Calculated properties

K$_{2}$Fe$_{2}$MoO$_{5}$ in #5 by r2SCAN+U → calculated bandgap energy 1.7 eV
PdSeS in #19 by HSE06 → calculated bandgap energy 0.6 eV; vs expt.: PdSeS (PdS2 type): band gap 0.65 eV
RbSn in #15 by HSE06 → calculated bandgap energy 1.2 eV
K$_{2}$PdF$_{4}$ in #123 by r2SCAN+rVV10 → calculated bandgap energy 1.7 eV
rock-salt BaSe in Fm-3m by HSEsol → calculated bandgap energy 2.7 eV; vs expt.: band gap 3.42 eV (NaCl type, single crystal, 2 K, indirect, X conduction band to Gamma valence band)
ordered Hf$_{0.5}$Zr$_{0.25}$Ti$_{0.25}$Se$_{2}$ in #121 by HSEsol → calculated bandgap energy 1.0 eV
LiCaAlF$_{6}$ in #163 by PBE0 → calculated bandgap energy 10.9 eV; vs expt.: optical gap 10.7 eV (optical absorption edge)
cristobalite-type BAsO$_{4}$ in #82 by HSE06 → calculated bandgap energy 7.0 eV
B$_{2}$AlP$_{2}$Sb in #156 by LDA → calculated bandgap energy 0.2 eV
Mn(HCO$_{3}$)$_{2}$ in #15 by r2SCAN+U+rVV10 → calculated bandgap energy 5.1 eV
Bi2S3 in R-3m by HSE06+D3 → calculated bandgap energy 1.1 eV; vs expt.: Bi2S3 (Pnma): band gap 1.3 eV (298 K)
Li2Ag4ZnPb in R-3m, -3.6% biaxial strain in the (0001) plane by rSCAN → calculated bandgap energy 0.0 eV
KNi$_{5}$BeAs$_{2}$ in #123 by r²SCAN → calculated bandgap energy 0.0 eV
Na2PdC2 in P-3m1 by HSE06 → calculated bandgap energy 1.5 eV; vs expt.: smallest direct gap 2.09 eV (powder, diffuse reflectance)
TlAgZnTe$_{2}$ in #119 by HSE06 → calculated bandgap energy 0.7 eV
Cs$_{5}$AuSn$_{4}$ in #82 by r²SCAN → calculated bandgap energy 0.9 eV
Ga$_{3}$V$_{3}$P$_{8}$ in #174 by GGA-PBEsol → calculated bandgap energy 0.0 eV
FeOsP$_{8}$ in #5 by HSE06 → calculated bandgap energy 1.7 eV
CaIn$_{2}$Se$_{4}$ in #166 by HSE06 → calculated bandgap energy 0.9 eV
NaGeReO6 in P312 by HSE06 → calculated bandgap energy 2.9 eV
CuPt-ordered InSb$_{0.5}$As$_{0.5}$(11$\bar{2}$0) slab, thickness t = 6.8 Å by GGA-PBE → calculated bandgap energy 0.4 eV; vs expt.: InSb0.5As0.5 (alloy, zinc blende, F-43m): band gap 0.11 eV (film, 5 K, magneto-infrared transmission)
SnO$_{2}$ in #155 by HSE06@PBE → calculated bandgap energy 3.7 eV; vs expt.: SnO2 (P42/mnm): band gap 3.6 eV (n-type)
KNb3O7 in Pmmm by GGA-PBEsol → calculated bandgap energy 0.0 eV
CaMgTe$_{2}$ in #122 by HSEsol → calculated bandgap energy 3.5 eV
SrTa$_{2}$O$_{6}$ in #15 by r2SCAN+rVV10 → calculated bandgap energy 4.0 eV; vs expt.: SrTa2O6 (Pnma): band gap 4.4 eV (powder, diffuse-reflection absorption spectroscopy)
Cd$_{6}$Ti$_{6}$TeO$_{20}$ in #1 by HSE06 → calculated bandgap energy 4.0 eV
RbK(IO3)2 in Pm by r²SCAN → calculated bandgap energy 3.1 eV
CeNi$_{4}$IrAs$_{3}$ in #36 by GGA-PBE → calculated bandgap energy 0.0 eV
TlSr$_{2}$NbO$_{6}$ in #14 by DD-r2SCANH with spin-orbit coupling → calculated bandgap energy 4.1 eV
ScZr2MoAg2 in P4/mmm by r²SCAN → calculated bandgap energy 0.0 eV
FeCrV2O8 in Pmma by r2SCAN+U → calculated bandgap energy 2.0 eV
Y(OH)Se in P21/m, no spin by r2SCAN+rVV10 → calculated bandgap energy 2.5 eV